DFT results

rev-vdW-DF2 predicts that B2 VRu (Pm-3m) (+2% biaxial strain in the (110) plane) has a theoretical bandgap of 0.00 eV. Experimentally, unstrained VRu (CsCl type, Pm-3m) has a band gap of 0 eV (a metal, no gap).
HSE06 gives NiPSe3 (C2/m, No. 12) (under biaxial strain of +3.6% in the (001) plane) (remark: not the ground state) a theoretical bandgap of 1.65 eV. Measurements on unstrained NiPSe3 (C2/m) find an optical gap of 1.2 eV.
HSE06 gives Y2NiPdAs2 (Pmc21) a theoretical bandgap of 0.00 eV.
HSE06 predicts that ordered Mg0.25Zn0.75O (P-43m, No. 215) has a theoretical bandgap of 3.06 eV. In experiments on Mg0.25Zn0.75O (alloy, P63mc), the band gap is 3.83 eV (film, optical absorption).
LDA gives AlInGaAsP2 (C2221, No. 20) a theoretical bandgap of 1.24 eV.
PBEsol predicts that the (10-10) surface of GdAuSn intermetallic (P63mc, No. 186) (12.1-Å-thick slab) has a theoretical bandgap of 0.00 eV.
RS-DDH gives CsAlS2 (cesium aluminum sulfide) (Ama2, No. 40) a theoretical bandgap of 5.55 eV.
r2SCAN gives La4PdAg intermetallic (P4/mcc, No. 124) a theoretical bandgap of 0.00 eV.
CAM-B3LYP gives SnZrCl6 (tin zirconium chloride) (R-3, No. 148) a theoretical bandgap of 6.16 eV.
HSE06 gives Pt2Ge (platinum germanide) (I4/mmm, No. 139) a theoretical bandgap of 0.00 eV.
HSE03 gives CrB3 (chromium boride) (R-3m, No. 166) a theoretical bandgap of 0.00 eV.
r2SCAN+rVV10 gives Pt2InSb (platinum indium antimonide) (P-6m2, No. 187) a theoretical bandgap of 0.00 eV.
HSE06 gives C12H11ClN2O8 (C2/c, No. 15) a theoretical bandgap of 4.73 eV.
HSE06+D3(BJ) predicts that ordered Zr0.75Ti0.25Te2 (R-3m, No. 166) has a theoretical bandgap of 0.00 eV.
HSE06 predicts that Ag2HgSnTe2Se2 (C2, No. 5) has a theoretical bandgap of 0.45 eV.
PBEsol predicts that ZrAg4 intermetallic (C2/m, No. 12) (remark: doubtful: it relaxed to a cell whose proportions differ from the given one's by over 8%) has a theoretical bandgap of 0.00 eV.